First-principles data

compound; space group; case; experiment; functional; remark; result
ZrHfNbN3; P3m1; -1.5% biaxial strain in the (0001) plane; -; optPBE-vdW; -; theoretical E_gap 0.00 eV
NaH5P2O6; Cc; -; -; r2SCAN; -; mean atomic volume 10.2 Å³ per atom
MgZr3; P4/mmm; -; -; r2SCAN; -; theoretical E_gap 0.00 eV
Rh2YGe2; I4/mmm; -; -; r2SCAN; -; "principal component of the electric field gradient at the yttrium site -3.24 ×10²¹ V/m²; electric field gradient asymmetry η at the yttrium nucleus 0.00; principal component of the electric field gradient at the rhodium site -1.88 ×10²¹ V/m²; electric field gradient asymmetry η at the rhodium nucleus 0.00; principal component of the electric field gradient at the germanium site 3.79 ×10²¹ V/m²; electric field gradient asymmetry η at the germanium nucleus 0.00"
1T-nickel ditelluride; -; -; -; PBEsol+SOC; -; "a-axis plasma energy 5.1 eV; c-axis plasma frequency 4.9 eV"
Be2Cd2MgTe5; I-4m2; -; -; PBEsol; -; "lowest Γ-point phonon frequency excluding acoustic modes (imaginary reported as negative) 29.35 cm-1; average high-frequency dielectric constant 7.650; long-wavelength index of refraction (isotropic average) 2.766"
Al2FeI8; C2/m; -; -; r2SCAN+U+rVV10; -; "Néel transition temperature 2.5 K; mean-field estimate of the ordering temperature 3.6 K; θ_CW -3.9 K; total magnon bandwidth W_mag 0.48 meV; fastest spin-wave speed 0.43 km/s; smallest spin wave velocity 0.22 km/s"
amorphous titanium bismuth oxide (Bi/(Ti+Bi) = 0.25); -; -; -; r2SCAN+rVV10; "a learned potential made the glass; this method failed its lab check; its conductivities tend to be low"; "diffuson thermal conductivity (Allen-Feldman) at 300 K 0.944 W m⁻¹ K⁻¹; thermal diffusivity κ/(ρc) at 300 K 0.378 mm²/s"
tin(IV) sulfate; P21/c; -; -; r2SCAN; -; "second-order elastic constant C44 8.6 GPa; second-order elastic constant C55 34.4 GPa; second-order elastic constant C66 37.1 GPa; second-order elastic constant C15 -6.0 GPa; second-order elastic constant C25 3.4 GPa; second-order elastic constant C35 -5.7 GPa"
C6H6N2O; P21/c; -; -; r2SCAN+SOC; -; r²SCAN energy gap with spin-orbit interaction 3.44 eV
Pd5GaAl2; Pbam; -; -; r2SCAN; -; "ħω_p 3.72 eV; r.m.s. Fermi speed 4.47 ×10⁵ m/s; ρ_0λ product 17.9 ×10⁻¹⁶ Ω m²; minimum plasma frequency 3.51 eV; maximum plasma frequency 4.02 eV; ρλ along the most favorable axis 15.0 ×10⁻¹⁶ Ω m²"
ScAgRbCl5; C2/c; -; -; r2SCAN+rVV10; -; "mean Bader atomic volume of rubidium 27.9 Å³; mean Bader atomic volume of silver 24.1 Å³; mean Bader atomic volume of scandium 9.6 Å³; mean Bader atomic volume of chlorine 31.5 Å³"
BaLaCuSe3; Cmcm; -; -; r2SCAN+SOC; -; "undoped electrical conductivity over relaxation time along the a axis at 900 K 0.0018 ×10¹⁸ per Ω m s; intrinsic electrical conductivity in the b direction divided by the relaxation time at 900 K 0.00094 ×10¹⁸ per Ω m s; ratio of c-axis electrical conductivity to relaxation time at 900 K without doping 0.00076 ×10¹⁸ per Ω m s"
Co4Hf2P3; P-62m; -; -; r2SCAN; -; mass per unit volume 10.2 g cm⁻³
indium antimonide; Cmcm; (100) plane strained biaxially by +1%; unstrained InSb (F-43m): volume = 33.85 Å³/atom (diffraction); r2SCAN; -; mean atomic volume 29.2 Å³ per atom
IrUSi; Pnma; -; -; r2SCAN; -; mean atomic volume 18.3 Å³ per atom
Au2La8Si; C2/m; -; -; r2SCAN; -; second-order elastic constant C46 -1.4 GPa
Mn2GeSe4; I-42m; -; Mn2GeSe4 (orthorhombic): density = 5.062 g/cm³ (X-ray density from lattice parameters); r2SCAN+rVV10; -; "energy above hull (E_hull) 23 meV/atom; atomization energy per atom 3.75 eV/atom; mass per unit volume 4.62 g cm⁻³"
Sr3BaRa2Se6; Cm; -; -; PBEsol; doubtful: it relaxed to a cell whose proportions differ from the given one's by over 8%; effective mass of electrons 0.40 m_e
CrV2S4Se2; P3m1; (0001) plane strained biaxially by +1.5%; -; rev-vdW-DF2; -; "average DOS within approximately ±0.2 eV of the Fermi level 0.481 states/eV per atom; spin polarization near E_F -42.00 %; maximum local spin moment 0.716 μB; E_strain 4.834 meV/atom; direction-averaged in-plane stress σ_ip (positive for tension) 2.940 GPa"
Ru2O5; C2/c; (001)-oriented surface, O-terminated, with O beneath; -; r2SCAN; -; E_vac − E_F 6.50 eV
MoV2Sr3O9; P4/mmm; -; -; r2SCAN; -; "reflectivity difference ΔR between polarisations at λ = 633 nm 47 points; imaginary part of the interband dielectric function averaged over 800–2500 nm 4.5; volume-normalized absorption cross-section of a small spherical particle in water, averaged over λ = 700–1350 nm 30.3 μm² per μm³; volume-normalized absorption cross-section of a small spherical particle in water, averaged over λ = 400–700 nm 10.1 μm² per μm³"
Pd5Sc6Ge; Immm; (011)-oriented surface, terminated by half a layer of Ge, with Sc beneath; -; r2SCAN; -; γ_surf 1.51 J/m^2
Sn3S2Cl2; C2/m; -; -; r2SCAN+rVV10; -; "theoretical smallest direct band-gap energy E_g,dir 1.47 eV; theoretical electronic band gap E_g with SOC included 0.99 eV"